DFT results

At the DFT-r2SCAN level, La7Pd3 [P63mc] shows a plasma energy ħω_p of 1.9 eV, a v_F,rms of 0.21 ×10⁶ m/s, a ħω_ln of 6.9 meV, a coupling-weighted RMS phonon energy of 8.1 meV, a λ⟨ω²⟩ of 53 meV² and a median phonon energy weighted by α²F(ω)/ω of 7.0 meV.
At the DFT-r2SCAN level, barium niobium oxide (Ba4Nb3O10) [I4/mmm] shows a plasma energy ħω_p of 3.5 eV, a v_F,rms of 0.52 ×10⁶ m/s, a DOS at E_F summed over both spin channels of 0.25 per eV per atom, a dimensionless electron–phonon coupling (EPC) strength λ of 0.23, a transport EPC parameter of 0.27 and a λ_tr-weighted median phonon energy of 43 meV.
According to DFT-r2SCAN, intermetallic YNi3Ga2 [P6/mmm] has a plasma energy ħω_p of 4.0 eV, a v_F,rms of 0.44 ×10⁶ m/s, a ħω_ln of 15 meV, a coupling-weighted RMS phonon energy of 18 meV, a λ⟨ω²⟩ of 94 meV² and a median phonon energy weighted by α²F(ω)/ω of 15 meV.
According to DFT-r2SCAN, hexagonal TaB2 has a plasma frequency along the a axis of 9.2 eV and a c-axis plasma frequency of 9.6 eV.
At the DFT-PBEsol level, intermetallic YFe4Al8 [I4/mmm] shows a spin-resolved plasma frequency (majority channel) of 2.6 eV, a N(E_F) for majority spin of 0.20 per eV per atom, an electron-phonon coupling strength in the majority-spin channel of 0.20, a transport e-ph coupling strength of majority-spin electrons of 0.21, a minority-spin plasma energy of 2.1 eV and a Fermi-level DOS of minority-spin electrons of 0.43 per eV per atom.
According to DFT-r2SCAN, yttrium ruthenium silicide (YRuSi) [Pnma] has a plasma energy ħω_p of 3.0 eV, a v_F,rms of 0.27 ×10⁶ m/s, a ħω_ln of 18 meV, a coupling-weighted RMS phonon energy of 22 meV, a λ⟨ω²⟩ of 280 meV² and a median phonon energy weighted by α²F(ω)/ω of 18 meV.
According to DFT-r2SCAN, Cu6AlGe [Pmm2] has a plasma frequency along the a axis of 8.3 eV, a ħω_p,b of 7.0 eV and a c-axis plasma frequency of 6.6 eV.
At the DFT-PBEsol level, A-site-ordered perovskite Co2LaBaO6 [P4/mmm] shows a spin-resolved plasma frequency (majority channel) of 3.3 eV, a N(E_F) for majority spin of 0.091 per eV per atom, an electron-phonon coupling strength in the majority-spin channel of 0.51, a transport e-ph coupling strength of majority-spin electrons of 0.67, a minority-spin plasma energy of 2.4 eV and a Fermi-level DOS of minority-spin electrons of 0.81 per eV per atom.
According to DFT-r2SCAN, Y2BiSb [R-3m] has a plasma frequency along the a axis of 2.1 eV and a c-axis plasma frequency of 2.1 eV.
According to DFT-r2SCAN, MnP-type NiSi [Pnma] has a plasma energy ħω_p of 5.4 eV, a v_F,rms of 0.74 ×10⁶ m/s, a DOS at E_F summed over both spin channels of 0.25 per eV per atom, a dimensionless electron–phonon coupling (EPC) strength λ of 0.23, a transport EPC parameter of 0.26 and a λ_tr-weighted median phonon energy of 23 meV. Experimentally, NiSi (Pnma) has a plasma energy of 3.8 eV (Drude fit to optical constants).
According to DFT-r2SCAN, calcium gallium germanide (CaGaGe) [P63/mmc] has a plasma energy ħω_p of 2.2 eV, a v_F,rms of 0.41 ×10⁶ m/s, a ħω_ln of 8.1 meV, a coupling-weighted RMS phonon energy of 12 meV, a λ⟨ω²⟩ of 120 meV² and a median phonon energy weighted by α²F(ω)/ω of 6.3 meV.
According to DFT-r2SCAN, scandium gallium telluride (Sc2Ga2Te) [R-3m] has a plasma energy ħω_p of 2.4 eV, a v_F,rms of 0.54 ×10⁶ m/s, a ħω_ln of 19 meV, a coupling-weighted RMS phonon energy of 22 meV, a λ⟨ω²⟩ of 51 meV² and a median phonon energy weighted by α²F(ω)/ω of 23 meV.
According to DFT-r2SCAN, intermetallic La4Pd12Cu [Im-3m] has a plasma energy ħω_p of 3.7 eV, a v_F,rms of 0.71 ×10⁶ m/s, a ħω_ln of 8.9 meV, a coupling-weighted RMS phonon energy of 12 meV, a λ⟨ω²⟩ of 17 meV² and a median phonon energy weighted by α²F(ω)/ω of 10 meV.
According to PBEsol + SOC, intermetallic Ti3Ir2Ga3 [P-62m] has a plasma energy ħω_p of 2.1 eV, a v_F,rms of 0.29 ×10⁶ m/s, a DOS at E_F summed over both spin channels of 0.31 per eV per atom, a dimensionless electron–phonon coupling (EPC) strength λ of 0.32, a transport EPC parameter of 0.37 and a λ_tr-weighted median phonon energy of 18 meV.
At the DFT-r2SCAN level, Nb2Te [P4/nmm] shows a plasma frequency along the a axis of 2.7 eV and a c-axis plasma frequency of 1.5 eV.
According to PBEsol + SOC, intermetallic VWMo [I4mm] has a plasma energy ħω_p of 6.8 eV, a v_F,rms of 0.79 ×10⁶ m/s, a ħω_ln of 23 meV, a coupling-weighted RMS phonon energy of 27 meV, a λ⟨ω²⟩ of 130 meV² and a median phonon energy weighted by α²F(ω)/ω of 27 meV.
According to PBEsol + SOC, scandium bismuth selenide (Sc4Bi3Se) [Cmmm] has a plasma energy ħω_p of 3.3 eV, a v_F,rms of 0.50 ×10⁶ m/s, a DOS at E_F summed over both spin channels of 0.41 per eV per atom, a dimensionless electron–phonon coupling (EPC) strength λ of 0.30, a transport EPC parameter of 0.35 and a λ_tr-weighted median phonon energy of 17 meV.
At the PBEsol + SOC level, ScZrSnC [P63mc] shows a plasma energy ħω_p of 3.6 eV, a v_F,rms of 0.59 ×10⁶ m/s, a DOS at E_F summed over both spin channels of 0.25 per eV per atom, a dimensionless electron–phonon coupling (EPC) strength λ of 0.18, a transport EPC parameter of 0.19 and a λ_tr-weighted median phonon energy of 26 meV.
According to DFT-r2SCAN, intermetallic ErNiGa [Pnma] has a plasma energy ħω_p of 3.7 eV, a v_F,rms of 0.41 ×10⁶ m/s, a DOS at E_F summed over both spin channels of 0.53 per eV per atom, a dimensionless electron–phonon coupling (EPC) strength λ of 0.50, a transport EPC parameter of 0.49 and a λ_tr-weighted median phonon energy of 11 meV.
At the DFT-r2SCAN level, intermetallic Ba2Ga7Sn [P-4m2] shows a plasma frequency along the a axis of 6.0 eV and a c-axis plasma frequency of 2.3 eV.
According to PBEsol + SOC, Ta3Sn [Pm-3n] has a plasma energy ħω_p of 3.6 eV, a v_F,rms of 0.22 ×10⁶ m/s, a DOS at E_F summed over both spin channels of 1.84 per eV per atom, a dimensionless electron–phonon coupling (EPC) strength λ of 2.13, a transport EPC parameter of 2.35 and a λ_tr-weighted median phonon energy of 11 meV.
At the DFT-r2SCAN level, Sc8N5 [R-3m] shows a plasma energy ħω_p of 3.1 eV, a v_F,rms of 0.33 ×10⁶ m/s, a DOS at E_F summed over both spin channels of 0.49 per eV per atom, a dimensionless electron–phonon coupling (EPC) strength λ of 0.32, a transport EPC parameter of 0.35 and a λ_tr-weighted median phonon energy of 34 meV.
At the PBEsol + SOC level, BaIr2In9 [P6/mmm] shows a plasma frequency along the a axis of 2.3 eV and a c-axis plasma frequency of 3.0 eV.
According to PBEsol + SOC, intermetallic Sc2MgIr4Ga [P4/mmm] has a plasma frequency along the a axis of 4.6 eV and a c-axis plasma frequency of 4.5 eV.